First-principles data

Compound  Space group  System  Functional  Remark  Result  experimental value
Lu2In  P63/mmc  -  r²SCAN  -  mean atomic volume 25.9 Å³/atom  -
Co₂HfSc  #225  -  r²SCAN  -  mass per unit volume 9.08 g cm⁻³; formation energy ΔE_cp relative to the most competing phases 7 meV/atom; cohesive energy (E_coh) 5.34 eV per atom; D(E_F) 0.36 per eV per atom  -
B1 sodium bromide  -  -2% [001] uniaxial strain  MACE-MPA-0 (machine-learned potential)  -  strain energy 1.317 meV/atom; uniaxial tensile stress (negative in compression) -0.809 GPa  -
V  Im-3m  at 16 GPa  GGA-PBE  -  calculated band gap 0.00 eV  V (Im-3m) at ambient pressure: band gap = 0 eV (a metal, no gap)
bcc elemental potassium  -  at 4 gigapascals  r2SCAN+rVV10  -  mean atomic volume 46.6 Å³/atom  K (Im-3m) at ambient pressure: volume = 71.77 Å³/atom (66 K, diffraction)
CuRuTi₂  #123  -  PET-OMAD-S (machine-learned potential)  -  K_0 160 GPa  -
V₂C (vanadium hemicarbide)  #60  -  r²SCAN  -  heat of formation -0.56 eV per atom  V2C (phase not stated): formation enthalpy = -35.4 kcal/mol (298 K)
zincblende aluminum monophosphide  -  -  LDA+SOC  -  electron effective mass 0.31 m_0  -
Fe₆Sn₆Zr  #191  -  GGA-PBE  -  magnetic moment 0.00 μ_B/atom  -
Na₂Te (disodium telluride)  #225  -  HSE06@PBE  -  calculated direct band gap 2.822 eV  -
KNiO₅Sm₂  #62  -  r2SCAN+U  -  heat of formation -2.65 eV per atom  -
NiP₄Si₃  #121  biaxially strained by -1.5% in the (001) plane  GGA-PBEsol  without LO-TO splitting  highest Γ-point phonon frequency 511 1/cm  -
AlInP₂  #26  -  GGA-PBEsol  -  heat of formation -0.39 eV per atom  -
3C-carborundum  #216  +1.6% [110] uniaxial strain  GFN1-xTB (tight binding)  -  mean atomic volume 11.4 Å³/atom  unstrained SiC (F-43m): volume = 10.35 Å³/atom (diffraction)
Cs₂O (cesium monoxide)  #164  -  HSE06+D3  -  heat of formation -1.10 eV per atom  Cs2O (R-3m): formation enthalpy = -82.7 kcal/mol (298 K)
LiMg₃MoO₅  #3  -  r2SCAN+U  -  mass per unit volume 4.37 g cm⁻³; formation energy ΔE_cp relative to the most competing phases 51 meV/atom  -
AgBr₂Li  #141  -  r2SCAN+rVV10  -  calculated lowest direct bandgap 3.70 eV  -
AuLiSn  #62  -  r²SCAN  -  magnetic moment 0.00 μ_B/atom  -
Mn₂Pd₄Pt₅Ru  #65  -  r²SCAN  -  mass per unit volume 14.90 g cm⁻³; formation energy ΔE_cp relative to the most competing phases 46 meV/atom; cohesive energy (E_coh) 5.08 eV per atom; D(E_F) 0.66 per eV per atom  -
C₂Sc  #191  -  r²SCAN  -  heat of formation 0.37 eV per atom  -
AuLa  #63  -  GGA-PBEsol  -  mass per unit volume 10.48 g cm⁻³; D(E_F) 0.65 per eV per atom  -
Cs₂TeI₆ (cesium hexaiodotellurate(IV))  #225  -  r2SCAN, of the electrons alone, at long wavelengths  -  optical birefringence 0.000; index of refraction (n) 2.285  -
AlLa₂O₆V  #14  -  r²SCAN  -  mass per unit volume 6.54 g cm⁻³; formation energy ΔE_cp relative to the most competing phases 9 meV/atom; cohesive energy (E_coh) 6.76 eV per atom  -
Bi₃I₄Sb  #8  -  r2SCAN+rVV10  -  magnetic moment 0.00 μ_B/atom  -
W10Os2C7  R-3m  -  r²SCAN  -  mass per unit volume 17.19 g cm⁻³; formation energy ΔE_cp relative to the most competing phases 99 meV/atom; cohesive energy (E_coh) 7.89 eV per atom; D(E_F) 0.31 per eV per atom  -
CaGe  Cmcm  -  r²SCAN  -  mean density of states in a window of roughly ±0.2 eV centred on E_F 0.358 states/eV per atom; avg. Fermi velocity v_F 4.531 10⁵ m/s  -
beta-N₂SZr₂  -  (112̄0) facet, film thickness 3.6 Å  LDA  -  γ_surf 1.66 J m⁻²  -
Ti  P6/mmm  -  r²SCAN  -  room-temperature resistivity 56.9 uOhm cm  Ti (phase not stated): resistivity = 42 μΩ cm (273 K, bulk metal)
IrScSi₃  #107  -  AM05  -  heat of formation -0.70 eV per atom  -
AsITe  #156  -  r2SCAN+rVV10  -  calculated band gap 1.16 eV  -
IrP₃Si₃  #8  -  r²SCAN  -  mean atomic volume 16.7 Å³/atom  -
1T-PtSSe  -  isolated sheet, 1L  PBE+D3(BJ)  -  energy of cleavage 0.64 J m⁻²  -